ZnH8N4Cl2 (C2/m, Z = 2, diffraction) | measured | unit-cell volume 283.3 Å³